Calculated properties

AlVBO4 (Cmcm, orthorhombic) was studied in r²SCAN+U, where its theoretical density equals 3.97 g/cm3.
Within DFT (PBE), GeSiC2 (P-4m2) (+1% uniaxial strain along [001]) is found to have a harmonic mean of the directional hole effective masses of 0.412 m_e.
LiPt2Zn (P4/mmm, tetragonal) was studied in r2SCAN meta-GGA, where its theoretical density equals 14.43 g/cm3, its decomposition energy (negative if stable) equals 34 meV/atom, its cohesive energy (E_coh) equals 4.21 eV/atom and its electronic density of states at the Fermi level N(EF) equals 0.27 per eV per atom.
Heusler Au2MnAl was studied in DFT (PBE), where its theoretical density equals 12.12 g/cm3, its decomposition energy (negative if stable) equals 12 meV/atom, its cohesive energy (E_coh) equals 3.60 eV/atom and its electronic density of states at the Fermi level N(EF) equals 0.42 per eV per atom.
Within r²SCAN+rVV10, W4TeS3Se4 (Pm, monoclinic) (remark: doubtful) is found to have a CBM effective mass of 0.50 m_e.
ThTa2N4 (Cmcm) was studied in r2SCAN meta-GGA, where its E_f equals -1.50 eV/atom.
Within r2SCAN meta-GGA, HfO(SO4) (Cmcm, orthorhombic) (element: O) is found to have a mean screening shift of the O 1s core level of 2.81 eV.
CuGaCl4 (P-42c) was studied in r2SCAN meta-GGA, where its optical permittivity ε_opt equals 3.31.
Ca2SbO3(OH)3 (Cm, monoclinic) was studied in r2SCAN meta-GGA, where its theoretical density equals 3.55 g/cm3, its decomposition energy (negative if stable) equals 44 meV/atom and its cohesive energy (E_coh) equals 4.57 eV/atom.
Within r²SCAN+rVV10, HgPO3Cl (P2_1, monoclinic) is found to have an E_f of -1.65 eV/atom.
PO2Cl3 (P2_1, monoclinic) was studied in r2SCAN meta-GGA, where its theoretical density equals 1.79 g/cm3, its decomposition energy (negative if stable) equals 169 meV/atom and its cohesive energy (E_coh) equals 3.19 eV/atom.
Within HSE06 hybrid DFT, Na2BeF4 (Fd-3m, cubic) is found to have a theoretical E_gap of 9.46 eV.
Within r²SCAN+rVV10, CsCl-type YbPd is found to have an average volume per atom of 20.4 Å3/atom. In experiments on it, the volume is 20.48 Å³/atom (diffraction).
Within r2SCAN meta-GGA, CaZrN2 (R-3m) is found to have a theoretical density of 4.98 g/cm3 and a cohesive energy (E_coh) of 6.10 eV/atom.
SrWO3 (Pm-3m, cubic) was studied in r2SCAN meta-GGA, where its largest atom-resolved magnetic moment equals 0.55 μB, its μ_0M_s equals 0.00 T, its absolute spin polarisation at the Fermi level equals 0.0 % and its magnetic energy difference ΔE = E_other − EFM (lowest-energy other order) equals -11 meV per magnetic atom.
Within DFT (PBE), half-Heusler ZrPtGe (F-43m, cubic) (using the TiPtGe cell parameters) is found to have a static dielectric constant of 19.1.